According to HSE06, K3TaF8 (space group No. 186) has a cell volume per atom of 16.0 Å³ per atom. When K3TaF8 (P63mc) is measured, the volume is 15.53 Å³/atom (298 K, diffraction).
According to PBEsol, LaAg3Al2 (space group No. 191) has a superconducting coherence length in the clean limit of 259 nm, a λep⟨(ħω)²⟩ of 130 meV², a superconducting gap anisotropy on the Fermi surface of 53 %, a defect-free London length λL of 59 nm and a logarithmic average phonon frequency ω_log of 9.0 meV.
According to PET-MAD-S 1.6 (machine-learned potential), MgMoN2 (space group P63/mmc) (+1% biaxial strain in the (0001) plane) has a cell volume per atom of 9.8 Å³ per atom. Experimentally, unstrained MgMoN2 (P63/mmc) has a volume of 9.68 Å³/atom (298 K, diffraction).
According to PW91+SOC, ScInN2 (space group No. 115) has a mh* (harmonic average over directions) of 1.157 m_0.